Simulation summary

| compound | symmetry | case | functional | remark | result | experimental value |
|---|---|---|---|---|---|---|
| ZnIr₂S₄ (zinc iridium sulfide) | Fd3̄m, #227 | - | DFT-r2SCAN | - | bulk elastic modulus 122 GPa | - |
| hexagonal NdGa₂(101̄2)/cubic LiF(100) interface | - | - | r2SCAN+rVV10 | this method failed a lab check: work of separation | work of separation 0.481 J/m² | - |
| intermetallic PdCu₂Al₃ | P4/mmm, #123 | - | DFT-r2SCAN | - | C11 168 GPa; C12 122 GPa; C13 139 GPa; C33 185 GPa; C44 107 GPa; C66 70.4 GPa | - |
| CoAsO₄ | Imma, #74 | - | HISS | - | calculated largest spacing between adjacent energy levels near the Fermi level 5.312 eV; calculated occupied-unoccupied gap 5.312 eV | - |
| KFeO2 | Pbca | - | r2SCANh | in its own antiferromagnetic order | net spin moment 0.00 μB/atom | - |
| cadmium monosulfide | R3m, #160 | - | DFT-r2SCAN | signs depend on the cell's orientation | second-harmonic generation coefficient d33 14.0 pm/V; second-harmonic generation coefficient d31 -7.33 pm/V; second-harmonic generation coefficient d22 4.07 pm/V | - |
| Ce₁₀S₁₉ (cerium sulfide) | P4₂/n, #86 | - | DFT-HSE06 | - | calculated bandgap energy 1.21 eV | - |
| Ti₄GeSiC₂ | P6̄m2, #187 | - | vdW-DF-C09 | - | N(E) within ~0.2 eV of E_F 0.388 states/eV per atom | - |
| Tl₂Cu₃AcF₁₂ (thallium copper actinium fluoride) | R3̄m, #166 | - | DFT-HSE06 | - | calculated bandgap energy 0.00 eV | - |
| V₂Ta₃Nb₂C₇ (vanadium tantalum niobium carbide) | R3m, #160 | +0.8% uniaxial strain along [0001] | DFT-r2SCAN | - | mean strain normal to the load axis -0.204 % | - |
| Sc₈Sb₃PTe₄ | R3̄m, #166 | - | DFT-r2SCAN | - | average interband dielectric loss factor ε″ over the 800–2500 nm band 9.6 | - |
| CsSmMgTe₃ (cesium samarium magnesium telluride) | Cmcm, #63 | - | r2SCAN+rVV10 | 4f levels left out | calculated bandgap energy 1.92 eV | - |
| BiCuO₂ (bismuth copper oxide) | P2₁/m, #11 | - | r2SCAN+U | - | calculated bandgap energy 1.47 eV | - |
| alpha-germanium(II) telluride | - | point defect Ga_Ge | DD-RSH-CAM | - | (0/−1) CTL above the VBM 0.00 eV; (0/−1) CTL below the CBM 0.56 eV | - |
| calcite-type magnesium carbonate | - | point defect Oᵢ | r2SCAN with HSE06 band edges | further charges may be stable | unpaired electron count at charge +1 1; unpaired electron count at charge 0 0.00; unpaired electron count at charge -2 0.00 | - |
| Dion–Jacobson CsBiNb₂O₇ | - | (210) slab, outermost layer O, subsurface O, O, Nb and CsBiO, from the bulk band edges | DFT-HSE06 | - | surface ionisation energy 7.79 eV | - |
| CsRb₂At₃ | P3̄m1, #164 | - | r2SCAN+rVV10 | - | magnitude of C_Q(Rb) 1.15 MHz; highest zero-field quadrupole resonance frequency of the Rb nuclei 0.573 MHz | - |
| Na₂SrOsO₆ (sodium strontium osmium oxide) | P2₁/c, #14 | - | r2SCAN+SOC | - | valence-band spin splitting 0.00 meV; k-linear spin-splitting coefficient of the valence band 0.00 eV Å; energy separation of the spin-split conduction bands 0.00 meV; coefficient α of the linear-in-k spin splitting in the conduction band 0.00 eV Å | - |
| intermetallic Ba₈SrPt₄ | C2/m, #12 | - | DFT-r2SCAN | - | Ba 5p PDOS per atom integrated over occupied states 6.0; occupied Ba 5p band centre relative to E_F -14.12 eV; Pt 5d PDOS per atom integrated over occupied states 9.5; occupied Pt 5d band centre relative to E_F -2.88 eV | - |
| dilead trioxide | R3c, #161 | - | DFT-HSE06 | - | net spin moment 0.00 μB/atom | - |
| Ra₂InZrO₆ (radium indium zirconium oxide) | Fm3̄m, #225 | - | DFT-HSE06 | - | calculated single-spin-channel band gap 6.21 eV | - |
| ThO2 | Fm-3m | - | rev-vdW-DF2 | - | G (polycrystalline average) 91.5 GPa; effective isotropic Young modulus Y 237 GPa; Poisson's ratio (polycrystalline average) 0.297; c11 358 GPa; c12 113 GPa; c13 113 GPa | shear modulus = 98.07 GPa (ceramic, 303 K, porosity 1.7%, density 9530 kg/m3), Young's modulus = 240 GPa (ceramic, 99.5% pure, not fully dense (9.25 g/cm3)), Poisson's ratio = 0.28 (fluorite, 298 K), C11 = 367 GPa (fluorite, single crystal, 300 K, ultrasonic pulse-echo), C12 = 111.6 GPa (fluorite, single crystal, 300 K, time-domain Brillouin scattering) |
| CaF2-type cobalt disilicide | - | (110) slab, outermost layer half a plane of CoSi₂, subsurface CoSi₂ | DFT-r2SCAN | - | E_surf 1.96 J/m² | - |
| CaCuSF | P4/nmm, #129 | - | r2SCAN+rVV10 | - | rigidity modulus 43 GPa; tensile modulus 111 GPa | - |
| SrAgScSe3 | P21/m | at 300 K | DFT-r2SCAN | - | cubic force at classical thermal amplitudes (% of harmonic) 21; Γ_4ph as a percentage of Γ_total for heat-carrying phonons 13; coherence contribution to lattice thermal conductivity in percent 17 | - |
| CdGaAsS | R3m, #160 | point defect As_S, in the growth that favours it most | r2SCAN with HSE06 band edges | further charges may be stable | energy of defect formation with the Fermi level at the gap centre 0.64 eV | - |
| Na4Zn2GeSi | Amm2 | - | DFT-r2SCAN | - | ε″ (interband, 0.5 eV) 1.5; ε″ (interband, 0.75 eV) 1.9; ε″ (interband, 1 eV) 3.1; ε″ (interband, 1.25 eV) 3.5; ε″ (interband, 1.5 eV) 9.0; ε″ (interband, 2 eV) 16 | - |
| indium trifluoride | Cmcm, #63 | - | DFT-r2SCAN | - | volume per atom 17.9 Å³/atom | InF3 (R-3c): volume = 15.19 Å³/atom (diffraction) |
| In₅SnSb₃Te | P1, #1 | - | r2SCAN+SOC | The undoped crystal's own electrons and holes change the coefficient by 10 μV/K or more up to 10¹⁹ per cm³ at 300 K, up to 10¹⁹ at 600 K and up to 10²⁰ at 900 K, and the second set's often at heavier doping and lower temperature too. Those values, of which some even have their sign reversed, hang on the gap, and on giving electrons and holes the same relaxation time. r2SCAN usually makes a gap too narrow. HSE06 gives these bands a gap of 0.12 eV | relaxation-time-normalized electrical conductivity of the undoped crystal at 300 K 0.41 ×10¹⁸ per Ω m s; relaxation-time-normalized electrical conductivity of the undoped crystal at 600 K 1.1 ×10¹⁸ per Ω m s; relaxation-time-normalized electrical conductivity of the undoped crystal at 900 K 2.0 ×10¹⁸ per Ω m s | - |
| intermetallic Sc₃Mg₄In | Immm, #71 | - | DFT-r2SCAN | - | Sc 3d PDOS per atom integrated over occupied states 2.0; occupied Sc 3d band centre relative to E_F -1.08 eV; In 5s PDOS per atom integrated over occupied states 1.4; occupied In 5s band centre relative to E_F -5.78 eV; In 5p PDOS per atom integrated over occupied states 3.1; occupied In 5p band centre relative to E_F -2.09 eV | - |
| AlGa₂AsO₇ | Cm, #8 | - | DFT-r2SCAN | without LO-TO splitting | highest optical phonon frequency at Γ 1007 cm⁻¹ | - |
| Mg6NiCrO8 | P4/mmm | - | r2SCAN+U | - | Ni 3d PDOS per atom integrated over occupied states 8.3; nickel 3d band centre (filled states only, valence band top at zero) -4.79 eV; Cr 3d PDOS per atom integrated over occupied states 4.5; chromium 3d band centre (filled states only, valence band top at zero) -2.93 eV; O 2p PDOS per atom integrated over occupied states 5.4; oxygen 2p band centre (filled states only, valence band top at zero) -5.66 eV | - |